Computed values

crystal & symmetry & functional & remark & ratio of bulk modulus to shear modulus & longitudinal sound velocity [km/s] & shear-wave speed c$_{s}$ [km/s] & average sound velocity [km/s] & Debye temperature [K] & minimum lattice thermal conductivity κ$_{min}$ [W/(m K)] & experimental value \\
\hline
FeNi9Ge2 & P4/mmm & DFT (r2SCAN) & metallic, and in good metals electrons carry most of the heat & 2.10 & 6.14 & 3.31 & 3.69 & 495 & 1.4 & - \\
Al$_{2}$As$_{4}$BaSr$_{2}$ & C2/m & r2SCAN+rVV10 & - & 1.63 & 3.83 & 2.22 & 2.47 & 239 & 0.49 & - \\
CaGa$_{2}$O$_{6}$Sn & R$\bar{3}$ & DFT (r2SCAN) & - & 1.93 & 6.34 & 3.51 & 3.91 & 496 & 1.3 & - \\
MnTaZr$_{2}$ & P4mm & DFT (r2SCAN) & metallic, and in good metals electrons carry most of the heat & 2.44 & 4.67 & 2.40 & 2.69 & 304 & 0.76 & - \\
GaMg$_{14}$Sb & Amm2 & DFT (r2SCAN) & metallic, and in good metals electrons carry most of the heat & 2.24 & 5.20 & 2.75 & 3.07 & 325 & 0.75 & - \\
C$_{2}$H$_{2}$Cl$_{2}$N$_{2}$PbS$_{2}$ & P2$_{1}$2$_{1}$2$_{1}$ & r2SCAN+rVV10 & - & 1.92 & 3.04 & 1.69 & 1.88 & 218 & 0.54 & - \\
Y3PtAgAuIn3 & P-6 & DFT (r2SCAN) & metallic, and in good metals electrons carry most of the heat & 2.13 & 4.05 & 2.17 & 2.43 & 256 & 0.59 & - \\
CaFeGaO$_{4}$ & Cmcm & r2SCAN+U & - & 3.21 & 6.38 & 2.99 & 3.37 & 427 & 1.2 & - \\
CaMg5Se6 & C2/m & DFT (r2SCAN) & - & 1.49 & 5.39 & 3.21 & 3.56 & 381 & 0.85 & - \\
IrRhTiZn & F$\bar{4}$3m & DFT (r2SCAN) & metallic, and in good metals electrons carry most of the heat & 2.16 & 5.55 & 2.97 & 3.31 & 410 & 1.1 & - \\
Rb2SbCl3F2 & P-1 & r2SCAN+rVV10 & - & 2.26 & 3.08 & 1.63 & 1.82 & 184 & 0.41 & - \\
K3RuO3 & Cmcm & DFT (r2SCAN) & - & 2.06 & 4.25 & 2.30 & 2.57 & 283 & 0.67 & - \\
Y2SbSe & Pmmn & r2SCAN+rVV10 & metallic, and in good metals electrons carry most of the heat & 1.67 & 4.75 & 2.74 & 3.04 & 304 & 0.64 & - \\
BaGe3 & I4/mmm & DFT (r2SCAN) & metallic, and in good metals electrons carry most of the heat & 1.31 & 3.98 & 2.45 & 2.70 & 276 & 0.58 & Debye temperature 266 K (polycrystal, calorimetric, normal-state heat capacity) \\
CaMg2Ag3 & P4/mmm & DFT (r2SCAN) & metallic, and in good metals electrons carry most of the heat & 2.60 & 3.92 & 1.98 & 2.22 & 242 & 0.59 & - \\
F$_{6}$MnZr & R$\bar{3}$ & r2SCAN+U & - & 0.47 & 2.90 & 2.16 & 2.32 & 272 & 0.62 & - \\
Ca2SnS3 & P-3m1 & DFT (r2SCAN) & - & 1.61 & 5.68 & 3.31 & 3.67 & 380 & 0.83 & - \\
In$_{6}$IrSr$_{2}$ & P$\bar{3}$m1 & DFT (r2SCAN) & metallic, and in good metals electrons carry most of the heat & 2.69 & 3.18 & 1.59 & 1.78 & 179 & 0.40 & - \\
Tb2Co3Ge5 & Ibam & DFT (r2SCAN) & metallic, and in good metals electrons carry most of the heat & 3.35 & 4.43 & 2.05 & 2.31 & 272 & 0.74 & - \\
O$_{3}$W & P2$_{1}$/c & DFT (r2SCAN) & - & 1.27 & 4.55 & 2.82 & 3.11 & 387 & 0.99 & O3W (phase not stated): Debye temperature 380 K (1 to 55 K, calorimetric, heat capacity) \\
B$_{5}$Bi$_{3}$O$_{12}$ & Pnma & r2SCAN+rVV10 & - & 2.08 & 4.47 & 2.42 & 2.70 & 355 & 1.0 & - \\
AlMg$_{11}$Sr & C2/m & DFT (r2SCAN) & metallic, and in good metals electrons carry most of the heat & 1.40 & 6.06 & 3.66 & 4.05 & 417 & 0.89 & - \\
Ca$_{3}$Fe$_{2}$Ge$_{4}$ & C2/m & DFT (r2SCAN) & metallic, and in good metals electrons carry most of the heat & 1.43 & 4.98 & 3.00 & 3.31 & 360 & 0.81 & - \\
Al$_{10}$Ge$_{2}$O$_{19}$ & Cmc2$_{1}$ & DFT (r2SCAN) & - & 2.03 & 8.70 & 4.75 & 5.29 & 704 & 2.0 & - \\